1. GaIn$_4$RhY (No. 123): r2SCAN B$_0$ 80 GPa
2. VMg$_5$O$_6$ (No. 12): PBEsol B$_0$ 168 GPa
3. AgMnSi (P4/nmm): r2SCAN B$_0$ 105 GPa
4. GaAg$_4$Sc$_5$ (No. 123): r2SCAN B$_0$ 88 GPa
5. Ag2AuAl (P4/nmm): r2SCAN B$_0$ 113 GPa
6. GaAuHf$_6$ (No. 200): r2SCAN B$_0$ 123 GPa
7. In$_9$Co$_2$K (No. 191): r2SCAN B$_0$ 53 GPa
8. TiLuSi (No. 129): r2SCAN B$_0$ 102 GPa
9. Th$_4$CeLa$_2$O$_{13}$ (No. 1): r2SCAN B$_0$ 166 GPa
10. WVNb$_2$ (No. 123): MACE-MPA-0 (machine-learned potential) B$_0$ 195 GPa
11. ScHf3Si4 (Pm): r2SCAN B$_0$ 145 GPa
12. Au$_3$Ho$_2$ (No. 139): r2SCAN B$_0$ 104 GPa
13. stannite-type InZn$_2$CuSe$_4$: r2SCAN B$_0$ 63 GPa
14. CuPt$_2$La (No. 166): r2SCAN B$_0$ 150 GPa
15. Ni9InSb2 (P4/mmm): r2SCAN B$_0$ 184 GPa
16. BiGa$_2$Sb (No. 122): r2SCAN+rVV10 B$_0$ 50 GPa
17. Mo$_5$Hf (No. 123): r2SCAN B$_0$ 230 GPa
18. calcium hexaboride (No. 221): r2SCAN B$_0$ 155 GPa; vs experiment: bulk modulus 170 GPa (powder, synchrotron XRD in a diamond anvil cell at room temperature)
19. Zn$_5$Rh$_2$Ca$_5$ (No. 12): r2SCAN B$_0$ 43 GPa
20. Hf3RuCo2 (P-3m1): PET-OMat-S (machine-learned potential) B$_0$ 161 GPa
21. B1 calcium selenide: optB86b-vdW B$_0$ 52 GPa; vs experiment: bulk modulus 51 GPa
22. BeLi$_2$GeSe$_4$ (No. 82): PET-OMAD-S (machine-learned potential) B$_0$ 40 GPa
23. Bi$_{25}$TlO$_{39}$ (No. 1): r2SCAN+rVV10 B$_0$ 59 GPa
24. In$_2$SeS (No. 160): PBEsol+D3 B$_0$ 35 GPa